First-principles data

Sc3RhAl3Si2 [P-62m] by r2SCAN => B_0 118 GPa
In2SbAs [P4/nmm], 2 + 2 superlattice by MACE-MPA-0 (machine-learned potential) => B_0 52 GPa
FeRh6Ga [C2/m] by r2SCAN => B_0 242 GPa
Mg12InSn3 [P4/mmm] by r2SCAN => B_0 47 GPa
NiPdPt2O6 [Cmmm] by r2SCAN+U => B_0 218 GPa
Pb4HgTeSe4 [I4/m] by PET-OMAD-S (machine-learned potential) => B_0 48 GPa
Sc2In3Al [Cmmm] by r2SCAN => B_0 72 GPa
Y2Ni2Ir5 [R-3m] by r2SCAN => B_0 221 GPa
Cu3PS4 [P-43m] by PBEsol => B_0 94 GPa
PbSe [P63/mmc] by r2SCAN => B_0 50 GPa [expt.: PbSe (rock salt, Fm-3m): bulk modulus 47.9 GPa (298 K, high-pressure neutron powder diffraction)]
Ca3Rh [Pnma] by r2SCAN => B_0 32 GPa
RhIr5B4 [C2/m] by r2SCAN => B_0 304 GPa
TmZn [Pm-3m] by revPBE+D3 => B_0 71 GPa [expt.: bulk modulus 70.7 GPa (300 K)]
TiSbS3 [Pnma] by r2SCAN+rVV10 => B_0 40 GPa
Sr2Au2Bi3 [C2/m] by r2SCAN+rVV10 => B_0 55 GPa
MgMnF6 [R-3] by r2SCAN+rVV10 => B_0 40 GPa
SrCaIr2Fe2Ge4 [C222] by PBEsol (remark: doubtful: it relaxed to a cell whose proportions differ from the given one's by over 8%) => B_0 108 GPa
L12 ZrRh3 [Pm-3m] by BEEF-vdW => B_0 200 GPa
Rh3PtZn4 [R-3m] by r2SCAN => B_0 198 GPa
ZnInGaO4 [Cmcm] by r2SCAN => B_0 169 GPa
VSiO4 [Cmcm] by r2SCAN => B_0 123 GPa
LaPdAs [P-6m2] by r2SCAN => B_0 99 GPa
LaPt2Al3 [P6/mmm] by r2SCAN => B_0 130 GPa
TaV2Mo2C3 [I4/mmm] by PBEsol => B_0 292 GPa